Simulation summary

| Compound | Space group | Case | Method | Remark | Formation enthalpy [eV atom⁻¹] | experiment |
|---|---|---|---|---|---|---|
| Al2 La1 O6 Y1 | P4/mmm, #123 | superlattice, 1/1 stacking | rSCAN | - | -3.65 | - |
| KMgCrBr6 | P-31c | - | r²SCAN+U+rVV10 | - | -1.43 | - |
| Al3 Fe1 Mn5 | Fmm2, #42 | - | PET-OMat-S (machine-learned potential) | - | -0.27 | - |
| Al4GeO8 | C2/m | - | DFT-r2SCAN | - | -2.96 | - |
| Ce8VS17 | C2/m | - | DFT-r2SCAN | - | -2.00 | - |
| O16 Sn1 Zn15 | Cm, #8 | - | B3LYP | - | -1.60 | - |
| Fe6Ga2Al | P-3m1 | - | DFT-r2SCAN | - | -0.08 | - |
| Zr3Ir4Ge4 | Immm | - | DFT-PBEsol | - | -0.77 | - |
| Ag1 Au1 Sb2 Sr2 | P-6m2, #187 | - | r²SCAN+rVV10 | - | -0.94 | - |
| La2Sb0.5Bi0.5 | I4/mmm, #139 | randomly mixed alloy | r²SCAN+rVV10 | - | -1.01 | - |
| Ge2 Hf1 O8 Sn1 | Cmmm, #65 | - | DFT (LDA) | doubtful: it includes the strain energy of another functional's geometry | -2.47 | - |
| RaY2Si2O7F2 | P-1 | - | DFT-r2SCAN | - | -3.64 | - |
| Cu1 Fe1 O2 | P-1, #2 | - | r²SCAN+U | - | -1.08 | Cu1 Fe1 O2 (R-3m): formation enthalpy -512.9 kJ/mol (298 K, Kubaschewski's thermochemical tables) |
| Ba1 Rh2 Th1 | P-6m2, #187 | - | DFT-r2SCAN | - | -0.55 | - |
| As2 Fe3 Hf1 Ti1 | R3m, #160 | - | revTPSS | - | -0.55 | - |
| Co2 Ni1 Pd1 Ru4 | Amm2, #38 | - | AM05 | doubtful: it includes the strain energy of another functional's geometry | 0.19 | - |